Simulation summary

According to GW (G0W0@HSE06), PbCdBr2I2 in C2/m, monoclinic (+2.25% shear strain between [010] and [001]) has a computed energy gap of 4.23 eV.
According to r²SCAN, La3Sn in Pm-3m, cubic has a computed energy gap of 0.00 eV.
At the HSE level, CsNa2MnO4 in I-42m, tetragonal shows a computed energy gap of 3.66 eV.
At the HISS level, a (010)-oriented surface of double perovskite MgLa2IrO6 (5.6 Å film) shows a computed energy gap of 2.48 eV.
At the r2SCAN+rVV10 level, K2PbNpS4 in P2/m, monoclinic shows a computed energy gap of 0.98 eV.
At the HSE level, HfZrN in P2/m, monoclinic shows a computed energy gap of 0.00 eV.
At the r2SCAN+rVV10 level, AuPO3 in Pmma, orthorhombic shows a computed energy gap of 0.41 eV.
At the HSE level, RaLaNiRuO6 in I-4 shows a computed energy gap of 2.52 eV.
At the r2SCAN+rVV10 level, Cs3AsO3 in P213 shows a computed energy gap of 3.63 eV.
According to HSE, CsCdAsBr6 in P312, trigonal has a computed energy gap of 3.93 eV.
At the r²SCAN level, RaMn2As2 in I4/mmm shows a computed energy gap of 0.75 eV.
According to r2SCAN+U+rVV10, KCo2ScCl8 in C2/m, monoclinic has a computed energy gap of 3.03 eV.
According to r²SCAN, La3PdZn2 in P4/mmm, tetragonal has a computed energy gap of 0.00 eV.
At the HSE level, a random substitutional alloy of Cd0.514Hg0.486Te in F-43m, cubic shows a computed energy gap of 0.73 eV.
According to PBE0, In4Ga3P3As4 in R3m (-3% uniaxial strain along [0001]) has a computed energy gap of 1.43 eV.
According to r2SCAN+rVV10, Rb4SiTe4 in P42/nmc, tetragonal has a computed energy gap of 1.97 eV.
According to r2SCAN+rVV10, RbNbI6 in C2/c has a computed energy gap of 0.68 eV.
At the HSE level, C28H36O2S4Si2 in P-1 shows a computed energy gap of 0.67 eV.
At the HSE level, Cr3B7O13I in F-43c shows a computed energy gap of 3.84 eV.
According to PBEsol+DMFT, Ru2Co2NiAl5 in Amm2 has a computed energy gap of 0.00 eV.
At the r2SCAN0 level, calcium stannate (CaSnO3) in Pnma, orthorhombic shows a computed energy gap of 5.63 eV. As measured, it has a band gap of 4.4 eV (powder, diffuse reflectance).
According to HSE, PdTe2Se4 in Cmmm has a computed energy gap of 0.00 eV.
At the r2SCAN+rVV10 level, KBa4As3O in I4/mcm shows a computed energy gap of 1.46 eV.
According to G0W0 with spin-orbit coupling, double perovskite Sr2ScTaO6 in P21/c, monoclinic has a computed energy gap of 5.74 eV.
At the PBE0@PBE level, otavite (cadmium carbonate) shows a computed energy gap of 5.47 eV.
At the DD-r2SCANH level, potassium tetrasilicate wadeite shows a computed energy gap of 9.01 eV.
At the PBE0 level, CsGdZnTe3 in Cmcm shows a computed energy gap of 2.87 eV. In experiments on CsGdZnTe3 (Cmcm), the band gap is 2.12 eV (orthorhombic, approximate).
At the HSE level, a (100)-oriented surface of Cu8Al in I4/mmm, tetragonal (7.6 Å film) shows a computed energy gap of 0.00 eV.
According to HSE, a random substitutional alloy of Ga0.117In0.883N in P63mc, hexagonal has a computed energy gap of 0.87 eV.
At the HSE level, Cs2TiF4Cl2 in C2/m (at 2 GPa) shows a computed energy gap of 4.84 eV.
At the HSE level, PbGaSbO6 in P-31c, trigonal shows a computed energy gap of 1.47 eV.
According to r²SCAN, Ag2In2GeSe6 in Cc, monoclinic has a computed energy gap of 0.82 eV. As measured, Ag2In2GeSe6 (Cc) has an optical gap of 1.59 eV (single crystal, 200 K).